Simulation summary

* RbTlB2Br8 (R-3): r²SCAN + spin-orbit coupling valence-band spin splitting Δ_v 0.00 meV, spin-splitting coefficient α_VB 0.00 eV Å, conduction-band spin splitting 0.00 meV, SOC-induced spin-splitting parameter α (conduction band) 0.00 eV Å
* KUNb6Cl18 (R3): r²SCAN+U unsigned on-site spin magnetic moment (U, w/ SOC) 2.59 μ_B, total spin moment M_spin with spin–orbit coupling (SOC) 2.90 μB per formula unit
* MgAg12Al3 (P4/mmm): r²SCAN electronic density of states at the Fermi level N(E_F) 0.28 per eV per atom
* Mo4Rh2Ir3 (C2/m): r²SCAN ε′(633 nm) -5.4, imaginary part of the dielectric function at 633 nm 42
* Pd3Ag (Imm2): r²SCAN EFG V_zz (Ag) 1.93 ×10²¹ V/m², electric field gradient asymmetry η at the silver nucleus 0.24
* CsRb3Np2S6 (C2/m): r²SCAN+rVV10 energy offset ΔE to the next same-spin valence band 0.02 eV
* Cs2AgIrF6 (Fm-3m): r²SCAN + spin-orbit coupling r2SCAN band gap with spin-orbit coupling 1.67 eV
* Mn2Al4Si5O18 (Cccm): r²SCAN+U and HSE06 ω_LO,max 1229 cm⁻¹
* Sc3SiC (Cmcm): r²SCAN ε′(633 nm) 4.1, imaginary part of the dielectric function at 633 nm 17
* Ba5Cu2S6 (Pbam): r²SCAN+rVV10 calculated minimum direct energy gap 1.11 eV
* CuInPoSe (I212121): HSE06 calculated E_g 0.14 eV
* V2MnFe (P4/mmm): r²SCAN mean atomic volume 13.3 A^3/atom
* Ni2CoTe3 (P21/m): r²SCAN+rVV10 N(E_F) including spin-orbit coupling 0.50 per eV per atom
* Cs4H4S2TeSe (Cm): r²SCAN+D3(BJ) calculated E_g 3.19 eV
* Si3B4 (C2/m): r²SCAN ρ 2.39 g/cm^3, decomposition energy (negative if stable) 56 meV per atom, cohesive energy 5.51 eV per atom, DOS at E_F 0.03 per eV per atom
* ScMg2Zn (I4/mmm): r²SCAN 300 K resistivity of 8-nm-wide square nanowires from r2SCAN, corrected for spin-orbit interaction where applicable 30.9 μΩ cm, r2SCAN Drude scattering time τ of electrons at 300 K, including any SOC correction 21.1 fs, r2SCAN Ziman electron-phonon resistivity at 77 K, SOC-corrected where applicable 2.30 μΩ cm, r²SCAN intraband plasma frequency with spin-orbit coupling correction, if any 3.85 eV, d ln ρ_e-ph/dT at T = 300 K (r2SCAN, SOC-corrected where applicable) 0.368 % per K, electrical resistivity anisotropy ratio (max/min) 1.00
* Lu3PbC (Pm-3m): r²SCAN Poisson's ratio (Voigt–Reuss–Hill average) 0.195, longitudinal wave velocity of the polycrystalline aggregate 4.040 km/s, transverse acoustic velocity v_T in polycrystalline form 2.486 km/s, Θ_D (elastic) 293.1 K
* magnesium aluminate spinel, +2.4% uniaxial strain parallel to [111]: r²SCAN mean atomic volume 9.6 A^3/atom; vs experimental value: unstrained MgAl2O4 (Fd-3m): volume 9.42 Å³/atom (diffraction)
* BaCa4Pd2 (Ima2): r²SCAN closest Ca–Pd contact distance 2.83 Å, closest Ba–Pd contact distance 3.23 Å
* Y5ScN6 (C2/m), Sc vacancy, in the growth that favours it most: r²SCAN with HSE06 band edges E_form at the VBM (q = +3) 4.59 eV, E_form at the VBM (q = -2) 7.01 eV, E_form at the VBM (q = -3) 7.04 eV
* wurtzite BeO (P63mc), F on O's site next to Li on Be's site: PBE0 (0/+1) defect level above the top of the valence band 0.60 eV, (-2/0) defect level above the top of the valence band 8.94 eV
* BiTi8O7 (Cmmm), Sn in dilute solid solution: r²SCAN (remark: it replaces Bi; with a chemical potential of -0.05 eV for the replaced atom) solution energy relative to the elemental solute -0.89 eV
* Sc6Ag5Bi (Immm): r²SCAN Sc 3d PDOS at E_F (states/eV/Sc atom) 1.14, Ag 4d PDOS at E_F (states/eV/Ag atom) 0.074, Bi 6s PDOS at E_F (states/eV/Bi atom) 0.012, Bi 6p PDOS at E_F (states/eV/Bi atom) 0.16
* CuNi2Br6 (P-1): r²SCAN+U+rVV10 calculated minimum direct energy gap 0.52 eV